Computed values

1. SnInAgTe₄ (space group I4̄): r²SCAN+rVV10 electron density of states mass 0.49 m_e, effective density of conduction states at 300 K 8.5e+18 per cm³, distance to the next conduction band 0.42 eV, hole mass 0.46 m_e, hole density of states mass 1.1 m_e, effective density of valence states at 300 K 3.1e+19 per cm³
2. Sr3Nb5O15 (space group P4/mbm): r2SCAN meta-GGA plasma frequency 2.22 eV, rms Fermi velocity 4.60 ×10⁵ m/s, resistivity times mean free path 48.1 ×10⁻¹⁶ Ω m², lowest plasma frequency 1.28 eV, highest plasma frequency 3.39 eV, resistivity times mean free path along best axis 21.7 ×10⁻¹⁶ Ω m²
3. a-HfLaSiON (27.8 at.% Hf, 6.4 at.% La, 3.4 at.% Si, 43.7 at.% O and 18.7 at.% N): r²SCAN+rVV10 (remark: a learned potential made the glass; this method failed its lab check; its conductivities tend to be low) Allen-Feldman thermal conductivity (100 K) 0.385 W/(m K), Allen-Feldman thermal conductivity (150 K) 0.516 W/(m K), Allen-Feldman thermal conductivity (200 K) 0.616 W/(m K), Allen-Feldman thermal conductivity (250 K) 0.688 W/(m K), Allen-Feldman thermal conductivity (400 K) 0.806 W/(m K), Allen-Feldman thermal conductivity (500 K) 0.842 W/(m K)
4. ZnK₃F₆ (space group P2₁/c): r2SCAN meta-GGA states at the Fermi level 0.69 per eV per atom
5. HgZnTe2 (space group Pmn21): HSE06 with spin–orbit coupling undoped conductivity over relaxation time (600 K) 0.0020 ×10¹⁸ per Ω m s, undoped conductivity over relaxation time (900 K) 0.039 ×10¹⁸ per Ω m s
6. tetragonal SiS₂, ε_[110] = +0.75%, uniaxial: HSE12s volume 22.4 Å³ per atom [measured: unstrained SiS2 (I-42d): volume = 21.34 Å³/atom (diffraction)]
7. Ga₂Te₃ (space group Cm): r²SCAN+rVV10 plasma frequency 2.28 eV, rms Fermi velocity 5.15 ×10⁵ m/s, resistivity times mean free path 50.2 ×10⁻¹⁶ Ω m², lowest plasma frequency 0.41 eV, highest plasma frequency 3.88 eV, resistivity times mean free path along best axis 17.4 ×10⁻¹⁶ Ω m²
8. SrN (space group C2/m): HSE06 hybrid DFT calculated least direct gap 1.12 eV
9. Ca2MoN3 (space group P-1), at 300 K: r2SCAN meta-GGA median free path (heat carriers) 18 nm, median speed (heat carriers) 3.3 km/s, median lifetime (heat carriers) 4.8 ps
10. Sr3La4O9 (space group R3): HSE06 hybrid DFT calculated least direct gap 4.58 eV, calculated band gap with spin-orbit coupling 4.54 eV, density 5.40 g/cm³, energy above competing phases 110 meV/atom
11. BaSrS₂O₆ (space group C2/c): r2SCAN meta-GGA field gradient Vzz (Ba) 7.84 ×10²¹ V/m², field gradient's asymmetry (Ba) 0.81, quadrupole coupling size (Ba) 44.8 MHz, highest NQR line (Ba) 24.7 MHz, field gradient Vzz (Sr) 3.30 ×10²¹ V/m², field gradient's asymmetry (Sr) 0.04
12. CoCd₃Cl₈ (space group R3̄m): r²SCAN+U+rVV10 hole mass (in the ab plane) 3.8 m_e, hole mass (along c) 2.4 m_e
13. FeB₂O₄ (space group P1̄), 600 K: r²SCAN+U frequency below which heat is carried (50%) 127 cm-1, frequency below which heat is carried (90%) 669 cm-1
14. AlPOTeSe₂ (space group P1): r²SCAN+D3(BJ)-ATM lowest optical phonon at the zone centre (negative if imaginary) 49.20 cm⁻¹, mean electronic relative permittivity 5.704, long-wavelength refractive index (mean over directions) 2.388
15. U₂LiRbS₅ (space group I4/mcm): r2SCAN meta-GGA electron density of states mass 5.2 m_e, effective density of conduction states at 300 K 3e+20 per cm³, distance to the next conduction band of its spin 0.02 eV, hole mass 7.0 m_e, hole density of states mass 4.3 m_e, effective density of valence states at 300 K 2.2e+20 per cm³
16. LaYP2 (space group R-3m): r²SCAN+rVV10 bulk modulus 84 GPa